Crystal  Symmetry  Case  Theory  Remark  Result  experiment
silicon(IV) oxide  P1  -  PBEsol  -  static dielectric constant 3.4  SiO2 (amorphous, fused silica): static permittivity = 3.78
wurtzite ZnO  P63mc  Al on Zn's site, in the growth that favours it most  r2SCAN with HSE06 band edges  further charges may be stable  formation energy with Fermi level in mid gap -1.07 eV  -
Rh2ZrAl  Fm-3m  -  r2SCAN  -  states at the Fermi level per eV per atom of its element (Rh 4d) 1.00; states at the Fermi level per eV per atom of its element (Zr 4d) 0.50; states at the Fermi level per eV per atom of its element (Al 3p) 0.53  -
NaPt3B  P6/mmm  -  r2SCAN  -  field gradient's asymmetry (B) 0.00  -
HfSn2GeO8  Cmmm  -  PBEsol  -  calculated band gap 1.76 eV  -
Sr3BrCl5  C2/m  -  r2SCAN+rVV10  -  field gradient Vzz (Br) -6.37 ×10²¹ V/m²; field gradient's asymmetry (Br) 0.40; quadrupole coupling size (Br) 47.5 MHz; highest NQR line (Br) 24.4 MHz  -
Mn3AsPo2  P63/mmc  -  r2SCAN  the magnetic order is undecided  largest atomic moment 4.30 μB; magnetisation 0.34 T; size of the spin polarisation at Fermi level 59 %; lead of parallel spins over the best other order -46.1 meV per magnetic atom  -
NaCrF4  P21/c  -  r2SCAN+U  without LO-TO splitting  highest zone-center phonon frequency 629 cm-1  -
ZrNiCuAl  P-3m1  Cd_Al (next to 6 Ni), 1 out of 8  r2SCAN  -  substitution energy 1.67 eV  -
NiRh4Al3  P4/mmm  (100) surface plane, NiRh2Al termination above Rh2Al2  r2SCAN  -  work function 4.81 eV  -
silinaite (NaLiSi2O5·2H2O)  -  -  r2SCAN + SOC  -  valence spin splitting 0.00 meV; valence spin splitting coefficient α 0.00 eV Å; conduction spin splitting 0.00 meV; conduction spin splitting coefficient α 0.00 eV Å  -
La2CuLiSi2  Amm2  -  SevenNet-l3i5 (machine-learned potential)  -  highest zone-centre vibration of the computed cell 474.6 cm⁻¹  -
InSbF6  R-3  -  HSE06  -  calculated least direct gap 4.20 eV  -
barium calcium tungsten oxide  C2/m  uniaxial strain ε = +1% along [001]  PBEsol  -  lowest optical phonon at the zone centre (negative if imaginary) 41.79 cm⁻¹; mean electronic relative permittivity 4.582; long-wavelength refractive index (mean over directions) 2.140  -
lead diselenide  I4/mcm  -0.75% (001) biaxial strain  PBEsol  -  lowest optical phonon at the zone centre (negative if imaginary) -49.34 cm⁻¹  -
amorphous O66.67Zr33.33  -  Ca_i, at the VBM, averaged over sites, with fcc calcium as the elemental reference  r2SCAN  the same calculation in HSE06 failed its lab check; a learned potential made the glass  formation energy (charge +2) -7.45 eV; formation energy (charge +1) -3.97 eV; formation energy (charge 0) -0.26 eV  -
RbAg2AuS2  C2/m  -  r2SCAN+rVV10  -  elastic constant (C11) 37.7 GPa; elastic constant (C12) 20.7 GPa; elastic constant (C13) 15.4 GPa; elastic constant (C22) 48.3 GPa; elastic constant (C23) 14.0 GPa; elastic constant (C33) 15.5 GPa  -
D022 TaPt3  I4/mmm  -  r2SCAN  -  volume 15.6 Å³/atom  TaPt3 (Pmmn): volume = 15.39 Å³/atom (diffraction)
elemental antimony  I41/amd  -  r2SCAN+rVV10  -  mean Bader basin volume (Sb) 28.6 Å³  -
Y8PdS3  P63mc  -  r2SCAN+rVV10  -  net magnetic moment 0.00 μB/atom  -
Y8ZnIn3  P63mc  -  r2SCAN  -  formation energy -0.44 eV/atom  -
Hf3MoRu2  P4/mmm  -  PBEsol+DMFT  -  largest lasting moment of a d shell in the paramagnet 0.220 μB; largest instantaneous moment of a d shell 1.772 μB; mass enhancement of the quasiparticles 1.115  -
Zr2Pd4Pt3  C2/m  -  r2SCAN  -  elastic constant (C44) 103 GPa; elastic constant (C55) 70.8 GPa; elastic constant (C66) 90.6 GPa; elastic constant (C15) 22.4 GPa; elastic constant (C25) 9.4 GPa; elastic constant (C35) -26.6 GPa  -
Cs2HgPdCl6  I4/mmm  -  r2SCAN+rVV10  -  nearest neighbours (Pd–Cl) 2.32 Å; nearest neighbours (Hg–Cl) 2.36 Å; nearest neighbours (Cs–Cl) 3.70 Å  -